Calculated properties

calciotantite (Ta4CaO11), hole carriers / r2SCAN + SOC / thermoelectric power at 600 K and a carrier density of 1e+18 cm⁻³: 725 μV K⁻¹ / thermoelectric power at 600 K and a carrier density of 1e+19 cm⁻³: 527 μV K⁻¹ / thermoelectric power at 600 K and a carrier density of 1e+20 cm⁻³: 335 μV K⁻¹ / thermoelectric power at 600 K and a carrier density of 1e+21 cm⁻³: 172 μV K⁻¹
CaTiPt (P4/nmm) / r2SCAN / occupation n_3d per Ti atom: 3.0 / occupied Ti 3d band center relative to the Fermi level: -2.06 eV / occupation n_5d per Pt atom: 9.0 / occupied Pt 5d band center relative to the Fermi level: -4.01 eV
CaCu2Sn (P63/mmc) / r2SCAN / unsigned quadrupole coupling constant (QCC) of Cu: 21.2 MHz / frequency of the uppermost Cu NQR line: 10.6 MHz / Sn-site V_zz: 6.61 ×10²¹ V/m² / EFG asymmetry parameter η at the Sn site: 0.00
cubic ScS(100) deposited on hexagonal Tm(10-10) / r2SCAN+rVV10 / separation work: 1.70 J m⁻² / shortest film–substrate distance: 2.66 angstrom / work function of ScS minus that of Tm: -0.725 eV
Ir2RhCaB2 (Cmmm, orthorhombic) / r2SCAN / density of states at the Fermi level: 0.17 per eV per atom
AuNaC2 (P4/mmm, tetragonal), under biaxial strain of +2% in the (001) plane / DD-RSH-CAM / calculated bandgap energy: 3.11 eV
AuRbCl4 (C2/c, monoclinic), cell and ions relaxed in r2SCAN+rVV10 / G0W0 from r2SCAN, plus r2SCAN's shift by spin-orbit coupling / calculated bandgap energy: 4.24 eV [lab value: optical gap = 2.37 eV (layered ABX4 type, monoclinic, powder absorption spectroscopy)]
Bi2TbCs3Te6 (C2/m, monoclinic) / r2SCAN+rVV10 / effective electron mass in the a direction: 0.30 m_0 / m_e* along b: 0.34 m_0 / conduction-band effective mass normal to the (001) plane: 5.4 m_0
chalcopyrite BeGeP2, T = 600 K / r2SCAN / heat-carrier mean free path (median): 210 nm / median group velocity v_g of the heat carriers: 3.8 km s⁻¹ / median τ_ph (heat carriers): 50 ps
CuLi2KI4 (I-42m, tetragonal) / r2SCAN+rVV10 / I-site V_zz: -12.2 ×10²¹ V/m² / EFG asymmetry parameter η at the I site: 0.41 / unsigned quadrupole coupling constant (QCC) of I: 202 MHz / frequency of the uppermost I NQR line: 58.8 MHz
Ta2Sr4O9 (P6_3/m, hexagonal) / r2SCAN / Ta-site V_zz: 21.3 ×10²¹ V/m² / EFG asymmetry parameter η at the Ta site: 0.00 / unsigned quadrupole coupling constant (QCC) of Ta: 1635 MHz / frequency of the uppermost Ta NQR line: 350 MHz
C16H13BN2 (P2_1, monoclinic) / r2SCAN+rVV10 / m_h* (∥ b): 1.8 m_0
Cu3NiLi (Cmcm, orthorhombic) / r2SCAN / net magnetic moment μ: 0.00 μ_B/atom
Ba3Lu4O9 (R32), O 1s core level / HSE06 / core-electron binding energy (CEBE) measured from the VB top: 526.09 eV
MgSrSbF (P4/nmm, tetragonal), (100) face, MgSrSbF termination above MgSrSbF / r2SCAN / surface energy σ: 0.68 J m⁻²
K2Te2O5 (P2_1/c, monoclinic) / r2SCAN (remark: without LO-TO splitting) / highest Γ-point phonon frequency: 778 1/cm
Zn5HgSe3Te3 (P3m1, trigonal), neutral Te self-interstitial (Te_{i}), pure-element reservoirs, 36-atom supercell / HSE06 / formation energy E_f: 2.34 eV
Ga2MnMo3C2 (P3m1, trigonal) / r2SCAN / formation energy: -0.13 eV/atom
TlNa2CsF6 (R3, rhombohedral) / HSE06 / calculated bandgap energy: 5.33 eV
Pnma Ca2Sn(001) on P-3m1 AgScSe2(10-14) / r2SCAN+rVV10 / separation work: 1.36 J m⁻² / shortest film–substrate distance: 2.78 angstrom / interfacial dipole energy: -1.27 eV
NiCo3As3S5 (R3, rhombohedral), Co-site Cu (Cu_{Co}), site fraction 1/6 / LDA / near-Fermi-level density of states (DOS, window half-width ≈ 0.4 eV): 0.486 states/eV per atom
GaYBa2S5 (Cmc2_1, orthorhombic) / r2SCAN+rVV10 and r2SCAN (remark: signs depend on the cell's orientation) / piezoelectric strain constant d15: 1.3 pC/N / piezoelectric strain constant d24: 2.4 pC/N / piezoelectric strain constant d31: -0.2 pC/N / piezoelectric strain constant d32: 9.0 pC/N / piezoelectric strain constant d33: -6.9 pC/N
GaSiAsO5 (R3, rhombohedral) / r2SCAN+rVV10 / average volume per atom: 13.6 A^3/atom
theta-Al2O3 (C2/m, monoclinic), defect pair of Al-site Mg and O-site F (Mg_{Al}–F_{O}) / r2SCAN / trap level E_t − E_v (0/2-): 5.64 eV
wurtzite BeO, defect pair of O-site F and Be-site B (F_{O}–B_{Be}) / HSE06 (remark: B_Be–F_O(-4) can rearrange into a lower defect; B_Be–F_O(-4) may not be converged; B_Be–F_O can rearrange into a lower defect; B_Be(-4) can rearrange into a lower defect; B_Be(-4) may not be converged; some electrons of F_O(-3) may be the host's own) / E_b (E_F at the CBM, positive = bound): -0.12 eV
Ru6TiSc5 (Immm, orthorhombic) / r2SCAN / density of states at the Fermi level: 0.66 per eV per atom
omega-Fe (P6/mmm, hexagonal) / r2SCAN / calculated bandgap energy: 0.00 eV [lab value: Fe (phase not stated): band gap = 0 eV (a metal, no gap)]
Ir7La2 (R-3m, rhombohedral) / r2SCAN / interband contribution to ε_2 at 3 eV: 16 / interband contribution to ε_2 at 5 eV: 9.3
AlCu2La (R-3m, rhombohedral) / HSE06 / elastic stiffness coefficient c13: 51.10 GPa / elastic stiffness coefficient c33: 75.95 GPa / elastic stiffness coefficient c44: 22.71 GPa / VRH Poisson's ratio: 0.313 / aggregate compressional wave velocity V_P: 4.262 km s⁻¹ / S-wave velocity of the polycrystalline material: 2.223 km s⁻¹
CuRb2ICl3 (Aea2, orthorhombic) / r2SCAN+rVV10 shifted to the HSE06 gap / n_∞: 1.86 / ε_∞: 3.46 / index of refraction at 589 nm: 2.02 / long-wavelength birefringence: 0.064 / Δn(589 nm): 0.049 / direct optical absorption onset E_onset at 1 μm⁻¹: 2.47 eV
ScHfZn4 (P4/mmm) / r2SCAN+SOC / near-Fermi-level density of states (DOS, window half-width ≈ 0.2 eV): 0.610 states/eV per atom
GaZn6Au (P-1, triclinic) / r2SCAN / plasma frequency ω_p: 7.60 eV / RMS Fermi velocity: 12.0 ×10⁵ m/s / ρλ: 10.7 ×10⁻¹⁶ Ω m² / lowest Drude plasma frequency: 7.34 eV / largest intraband plasma frequency: 8.00 eV / product of resistivity and electron mean free path along the most favourable axis: 9.88 ×10⁻¹⁶ Ω m²